Ba5As4 (space group Cmce)
functional: r²SCAN+rVV10
stiffness matrix element C11: 69.8 GPa
stiffness matrix element C12: 18.3 GPa
stiffness matrix element C13: 19.3 GPa
stiffness matrix element C22: 71.8 GPa
stiffness matrix element C23: 20.8 GPa
stiffness matrix element C33: 70.1 GPa

BaSiO3 (space group P2_12_12_1), N_O, site 4a at 0.18 0.28 0.54
functional: r²SCAN with HSE06 band edges
number of unpaired electrons in the +1 charge state: 0.00
number of unpaired electrons in the 0 charge state: 1
number of unpaired electrons in the -1 charge state: 0.00

Ni3Cr3V (space group P2_1/m)
functional: DFT-r2SCAN
computed bandgap: 0.00 eV

C5H3ClN2O2 (space group P1), at 4 GPa
functional: TASK
computed bandgap: 2.95 eV

CuGa5Te8 (space group P-42m)
functional: r²SCAN+rVV10
electric field gradient V_zz at Cu: -1.22 ×10²¹ V/m²
asymmetry parameter of the electric field gradient at Cu: 0.00
Cu quadrupolar coupling constant C_Q (absolute value): 6.47 MHz
highest nuclear quadrupole resonance frequency of copper: 3.24 MHz

Ca4EuO10B3 (space group Cm)
functional: r²SCAN and HSE06
remark: signs depend on the cell's orientation
piezoelectric polarisation per unit strain, e31: 0.45 C m⁻²
piezoelectric polarisation per unit strain, e32: 0.53 C m⁻²
piezoelectric polarisation per unit strain, e33: -0.03 C m⁻²
piezoelectric polarisation per unit strain, e35: 0.09 C m⁻²

Ba3SbAs (space group P2_1/c)
functional: r²SCAN+rVV10 shifted to the HSE06 gap
computed absorption onset relative to the band gap: 0.13 eV
direct-transition absorption onset at α = 10 × 10⁴ cm⁻¹: 1.77 eV
coefficient of direct absorption for 589 nm light: 29 per μm
ideal solar cell efficiency for a 0.5 μm thick absorber with direct absorption only: 28.9 %

V3SrO7 (space group Pnma)
functional: r²SCAN+U
bulk modulus B: 42 GPa

Mn5CuCl12 (space group C2/m)
functional: DFT-HSE06
largest sphere-integrated Mn moment magnitude: 4.50 Bohr magnetons
largest sphere-integrated Cu moment magnitude: 0.68 Bohr magnetons

LuNaO2 (space group R-3m)
functional: DFT-r2SCAN
Lu quadrupolar coupling constant C_Q (absolute value): 1201 MHz
highest nuclear quadrupole resonance frequency of lutetium: 257 MHz
electric field gradient V_zz at O: 0.091 ×10²¹ V/m²
asymmetry parameter of the electric field gradient at O: 0.00
O quadrupolar coupling constant C_Q (absolute value): 0.057 MHz
highest nuclear quadrupole resonance frequency of oxygen: 0.017 MHz

Mo4W5Ta (space group P4/mmm)
functional: DFT-PBEsol
R(589 nm): 57.97 %
real part of the complex refractive index at 193 nm: 1.079

a-Si29.2Ti3.5Sc2.1O58.7N6.5
functional: a learned potential
specific mass: 2.430 g/cm^3
atomic density: 69.331 atoms/nm³
mean cation co-ordination number: 4.103

Al8ZrSc3 (space group R3m)
functional: DFT-r2SCAN
remark: metallic, and in good metals electrons carry most of the heat
bulk/shear modulus ratio: 1.17
longitudinal wave velocity: 7.98 km/s
v_t: 5.05 km/s
average acoustic velocity: 5.55 km/s
T_D: 633 K
glass limit of κ_lat: 1.5 W/mK

K2MgH4Cr2O10 (space group P-1), substitutional vanadium on the Cr site, 1 in 6
functional: DFT-HSE06
ΔE_sub: -0.99 eV

KAgO2 (space group C2/c)
functional: AM05
atomic volume: 20.2 Å³ per atom

antifluorite Mg2Si(111) deposited on cubic Ge(111)
functional: r²SCAN+rVV10
W_sep: 1.20 J/m²
shortest interatomic distance across the interface: 2.62 angstrom
interface dipole potential step ΔV: -1.69 eV

CoAs2 (space group P21/c), at 300 K
functional: DFT-r2SCAN
κ_L,a: 27 W/mK
κ_L along b: 31 W/mK
c-axis phonon thermal conductivity k_ph: 29 W/mK
observed: thermal conductivity 11.7 W/(m K) (polycrystal, 300 K, total thermal conductivity)

Hf2Pd3 (space group Cmcm)
functional: DFT-r2SCAN
electric field gradient V_zz at Hf: 5.72 ×10²¹ V/m²
asymmetry parameter of the electric field gradient at Hf: 0.15
Hf quadrupolar coupling constant C_Q (absolute value): 466 MHz
highest nuclear quadrupole resonance frequency of hafnium: 99.6 MHz

amorphous silicon aluminum strontium oxide (Si0.62Al0.32Sr0.06O1.78)
functional: r²SCAN with HSE06's shift
remark: a learned potential made the glass
computed Tauc gap: 6.569 eV
RI at 633 nm: 1.518

Cu3Al (space group P4/mmm)
functional: DFT-PBEsol
DOS near E_F (about ±0.4 eV): 0.297 states/eV per atom

Ti3MnB4 (space group Pmmm)
functional: DFT-r2SCAN
computed bandgap: 0.00 eV

MnZnF4 (space group C2/c)
functional: r²SCAN+U
mean net atomic charge of Zn from Bader analysis: 1.52 e
mean net atomic charge of Mn from Bader analysis: 1.68 e
mean net atomic charge of F from Bader analysis: -0.80 e

Ti3CaSr2O9 (space group P4/mmm)
functional: DFT-r2SCAN
shortest Ti–O distance: 1.91 angstrom
shortest Ca–O distance: 2.71 angstrom
shortest Sr–O distance: 2.75 angstrom

Ga3ZnSc3Ge2 (space group P-62m)
functional: MACE-MPA-0 (machine-learned potential)
lowest ω_opt(Γ) (< 0 if imaginary): 77.86 cm⁻¹